formula & space group & system & method & computed bandgap energy [eV] & measured \\
\hline
V2TiO4 & Cmmm & - & HSE06 & 1.34 & - \\
Ta2O5 & C2/m & +2% biaxial (100) strain at constant perpendicular cell length & HSE06 & 4.09 & unstrained Ta2O5 (Amm2): band gap 4.0 eV (powder, diffuse reflectance) \\
CrGaMgS4 & Imma & - & HSE06 & 2.28 & - \\
SnLa2Br8 & C2/m & - & HSE06 & 3.20 & - \\
PtSr2Sb2 & C2/m & - & HSE06 & 0.00 & - \\
CsHO & Pnma & (100) slab, 6.6 Å thin film & HISS+SOC & 4.43 & - \\
C18H8F6N2 & P21/c & - & r2SCAN+rVV10 & 2.39 & - \\
ordered Mg0.5Zn0.5O & R3m & - & r2SCAN0 & 4.45 & Mg0.5Zn0.5O (alloy, P63mc): band gap 4.5 eV (film) \\